DFT results

According to MACE-MPA-0 (machine-learned potential), Ba₂SnBi₂ (Immm) has a B_0 of 32 GPa.
According to rVV10, LiZrRhPb (F4̄3m) has a B_0 of 110 GPa.
According to r²SCAN, MoMnP (Pnma) has a B_0 of 200 GPa.
According to r²SCAN, natroxalate (Na₂C₂O₄) has a B_0 of 43 GPa.
At the r²SCAN level, Sr₂Mg₆Zn (C2/m) shows a B_0 of 30 GPa.
According to r²SCAN, La4Ga2O9 (P21/c) has a B_0 of 116 GPa.
At the r²SCAN level, Pd₂Pt₇ (P3̄1m) shows a B_0 of 245 GPa.
According to r²SCAN, Sr₃Ga₂(SeO₃)₆ (R3̄c) has a B_0 of 57 GPa.
At the PET-OMAD-S (machine-learned potential) level, Nb₂WMo₃ (Cmm2) shows a B_0 of 220 GPa.
At the r2SCAN+rVV10 level, CrSnSe₄ (C2/m) shows a B_0 of 41 GPa.
According to PET-MAD-S 1.6 (machine-learned potential), La₂Rh₃Hg (R3̄m) has a B_0 of 114 GPa.
At the PET-MAD-S 1.6 (machine-learned potential) level, NaLiSn₂I₆ (R3) shows a B_0 of 14 GPa.
According to PET-OMAD-S (machine-learned potential), Ca₂MoO₅ (C2) has a B_0 of 79 GPa.
According to PET-OMat-S (machine-learned potential), MoInO₄ (Cmmm) has a B_0 of 176 GPa.
At the r2SCAN+rVV10 level, Y₂NpO₆ (Immm) shows a B_0 of 193 GPa.
At the r²SCAN level, Ti3CuGa3 (C2/m) shows a B_0 of 125 GPa.
At the r²SCAN level, melilite-type Ca₂BeSi₂O₇ shows a B_0 of 118 GPa.
According to r²SCAN, BaMoO₄ (I4₁/amd) has a B_0 of 56 GPa. Measurements on BaMoO4 (scheelite, I41/a) find a bulk modulus of 56 GPa (high-pressure synchrotron powder X-ray diffraction).
At the r2SCAN+rVV10 level, ZnBe₂Te₃ (Cc) shows a B_0 of 58 GPa.
According to PBEsol, Cu₂GeSe₃ (Cmc2₁) has a B_0 of 70 GPa.
At the r²SCAN level, VMn₃Ru₄ (Pmmm) shows a B_0 of 216 GPa.
According to r²SCAN, W₃Cr (Fm3̄m) has a B_0 of 295 GPa.
According to r2SCAN+rVV10, C₈H₈CdN₄S₂ (C2/c) has a B_0 of 19 GPa.
At the BEEF-vdW level, SrAgO₂ (P4/mmm) shows a B_0 of 86 GPa.
According to r2SCAN+rVV10, CsKPdBr4 (Pmmm) has a B_0 of 13 GPa.
At the LDA level, Hf₂Pd₂Au (Cmcm) shows a B_0 of 179 GPa.
At the r²SCAN level, Zr₄GaAl (P4/mcc) shows a B_0 of 108 GPa.
At the r²SCAN level, Ta3Nb2Ir15 (R-3m) shows a B_0 of 346 GPa.
According to PBEsol, TiNbVW (F-43m) has a B_0 of 196 GPa.
At the r²SCAN level, TiFe₁₂ (I4/mmm) shows a B_0 of 155 GPa.
According to r²SCAN, K₂C₈Br (R3̄m) has a B_0 of 68 GPa.
At the PBEsol level, Pt2NiGa (P4/mmm) shows a B_0 of 232 GPa.